According to DFT (LDA), demicheleite-(Cl) (BiSCl) (Pnma) has a formation energy of -0.8 eV/atom. Measurements on it find a formation enthalpy of -208 kJ/mol, or -0.717 eV per atom (at 298 K, from decomposition pressures).
According to r2SCAN+U+rVV10, MnTeF2 (R-3m) has a formation energy of -2.0 eV/atom.
According to DFT (r2SCAN), a substitutionally disordered alloy of YZn0.767Mg0.233 (Pm-3m) has a formation energy of -0.3 eV/atom.
According to r2SCAN+rVV10, ordered SrTe0.2Se0.8 (I4/m) has a formation energy of -2.3 eV/atom.
At the DFT (r2SCAN) level, AuSc2Si3 (Fmmm) shows a formation energy of -0.7 eV/atom.
At the r2SCAN+rVV10 level, Sn3Co3As4 (Pc) shows a formation energy of -0.1 eV/atom.
According to WC, Ba3CdO4 (Amm2) has a formation energy of -2.1 eV/atom.
According to HSE06+D3(BJ), AlSe (P63/mmc) (remark: doubtful: it includes the strain energy of another functional's geometry) has a formation energy of -0.5 eV/atom.
According to revTPSS, TaNb4VC3 (Cm) (remark: doubtful: it includes the strain energy of another functional's geometry) has a formation energy of -0.6 eV/atom.
According to r2SCAN+rVV10, CrTa4ZrB6 (P2/m) has a formation energy of -0.5 eV/atom.
At the DFT (PBEsol) level, BaAuCu (P-6m2) shows a formation energy of -0.4 eV/atom.
At the DFT (r2SCAN) level, Zn3Cu9La (C2/m) shows a formation energy of -0.1 eV/atom.